Simulation summary

[DFT (r2SCAN)] IrLaPH [P4/nmm]: electric field gradient (EFG) V_zz at hydrogen nuclei = 0.01 ×10²¹ V/m²
[r²SCAN+U] CaMn2P4O14 [P1]: electron density-of-states effective mass = 3.8 m0, effective density of states in the conduction band at 300 K = 1.8e+20 cm^-3, separation between the lowest conduction band and the next one of the same spin = 0.27 eV, energy of the opposite-spin conduction band minimum above the CBM = 2.33 eV, effective mass (holes) = 5.0 m0, hole density-of-states effective mass = 3.6 m0
[DFT (r2SCAN)] HfSc5 [Amm2]: spontaneous magnetization = 0.21 T, Fermi-level spin polarization = -16 %
[DFT (r2SCAN)] AgCu7 [P4/mmm], (101) surface, outermost layer Cu, subsurface Cu, Cu, Cu and Ag and, on the other side, outermost layer Cu, subsurface Cu, Cu and Ag: average surface energy = 1.63 J/m², average isotropic surface stress (positive = tensile) = 1.3 N/m
[DFT (r2SCAN)] cubic Zr3N4: shear modulus of elasticity = 110 GPa, Young's modulus = 278 GPa [experimental value: Zr3N4 (Pnma): Young's modulus 171.5 GPa (film, mean of five paired hardness and modulus readings)]
[hybrid DFT (HSE06)] Ag3NSeO3 [R3c], (10-11) surface, outermost layer a half layer of O, subsurface O and Ag, from the bulk band edges: surface electron affinity = 4.54 eV
[r²SCAN+rVV10] Tl(NO3)3·3H2O [R-3]: electric field gradient (EFG) V_zz at thallium nuclei = -3.38 ×10²¹ V/m², EFG asymmetry parameter η at the Tl site = 0.00, electric field gradient (EFG) V_zz at nitrogen nuclei = 0.66 ×10²¹ V/m², EFG asymmetry parameter η at the N site = 0.44, N quadrupolar coupling magnitude = 0.328 MHz, position of the highest-frequency peak in the nitrogen NQR spectrum = 0.282 MHz
[DFT (r2SCAN)] Cr3Si [Pm-3n], (211) surface, no spin: surface energy σ = 3.20 J/m²
[DFT (r2SCAN)] BaP10 [Cmc21], 600 K: median mean free path of heat carriers = 5.2 nm, median phonon group velocity (heat-carrying modes) = 2.2 km s⁻¹, τ_median of heat-conducting phonons = 2.2 ps
[WC] D019 GaFe3: net magnetic moment μ = 1.56 μ_B/atom
[DFT (PBEsol)] Ni2RuCo [Pm]: density of states within about 0.4 eV of the Fermi energy = 1.459 states/eV per atom, degree of spin polarisation around E_F = -19.07 %, maximum local spin moment = 1.303 Bohr magnetons, total-energy difference E − E(ordered Pmm2) = -0.381 meV per atom
[DFT (r2SCAN)] InRh3La2As4 [P-4m2]: heat of formation = -0.93 eV atom⁻¹
[r²SCAN+rVV10 with HSE06 band edges] cubic CdSe (110) grown on cubic K3AuO (110), lattice match 2: valence band offset of CdSe with respect to K3AuO = -0.931 eV, conduction band offset of CdSe with respect to K3AuO = -0.948 eV
[DFT (PBEsol)] HoTl3 [Pm-3m], (111) surface, 8.1 Å film: WF = 3.67 eV
[DFT (r2SCAN)] HfMn2 [P63/mmc]: bulk elastic modulus = 93 GPa
[r²SCAN+rVV10] Mo2LaKO8 [C2/m]: heat of formation = -2.66 eV atom⁻¹
[r²SCAN with spin–orbit coupling] LuSBr [Pmmn], electrons: Seebeck coefficient at 600 K and a carrier concentration of 1e+18 cm⁻³ = -673 uV/K, Seebeck coefficient at 600 K and a carrier concentration of 1e+19 cm⁻³ = -477 uV/K, Seebeck coefficient at 600 K and a carrier concentration of 1e+20 cm⁻³ = -292 uV/K, Seebeck coefficient at 600 K and a carrier concentration of 1e+21 cm⁻³ = -142 uV/K
[r²SCAN+U+rVV10] VLiKCl6 [C2]: effective mass of holes at 7° to the bc-plane normal = 2.7 m0, hole effective mass at 7° from the c axis = 6.6 m0
[hybrid DFT (HSE06)] ScZn2 [P6/mmm], (11-20) surface, 4.3 Å film: WF = 3.76 eV
[DFT (r2SCAN)] TiZrB4 [P6/mmm]: mean atomic volume = 9.4 Å³ per atom
[r²SCAN with spin–orbit coupling] MgIBr [P21/m]: VB spin splitting = 0.00 meV, VB spin-splitting coefficient α = 0.00 eV Å, conduction-band spin splitting = 0.00 meV, spin-splitting strength α in the conduction band = 0.00 eV Å
[r²SCAN+rVV10] NbTaS2Se2 [P3m1]: calculated band gap = 0.00 eV
[r²SCAN+SOC] SnLa [Cmcm]: density of states within about 0.2 eV of the Fermi energy = 0.746 states/eV per atom, Fermi velocity averaged over the Fermi surface = 3.333 10⁵ m/s
[r²SCAN+rVV10] Ag(111) on NaTaO3(010) (orthorhombic perovskite structure): interfacial distance = 2.51 Å
[DFT (r2SCAN)] ZrHf3N [Immm]: calculated band gap = 0.00 eV
[hybrid DFT (HSE06)] GdKFr2F6 [P-1]: calculated band gap = 7.89 eV
[hybrid DFT (HSE06)] sapphire (Al2O3), carbon–nitrogen defect pair (C_Al–N_O): (0/-2) defect level above the top of the valence band = 5.40 eV, (0/-2) defect level below the bottom of the conduction band = 2.70 eV, (-2/-3) defect level above the top of the valence band = 7.23 eV, (-2/-3) defect level below the bottom of the conduction band = 0.87 eV
[DFT (r2SCAN)] MgSr2Ge2O7 melilite, (001) surface: surface energy σ = 1.05 J/m²
[DFT (r2SCAN)] Ga2SiO4F2 [Pnma]: dimensionless Fröhlich coupling strength for electrons = 1.87, conduction-band polaron binding energy = 147 meV, electron effective mass including polaronic renormalisation = 0.58 m0, Fröhlich α (holes) = 5.28, E_b (hole polaron) = 438 meV, average energy of the polar longitudinal-optic modes = 77 meV
[DFT (r2SCAN)] Au5Ag5Cu2 [C2/m]: absorptive part of the interband relative permittivity at 3 eV = 5.5, absorptive part of the interband relative permittivity at 5 eV = 4.3
[hybrid DFT (HSE06)] InAg2BS4 [I-4], +3% (001) biaxial strain: calculated minimum direct energy gap = 2.335 eV
[r²SCAN+D3(BJ)-ATM] TiAl7 [Fm-3m]: mean atomic volume = 15.7 Å³ per atom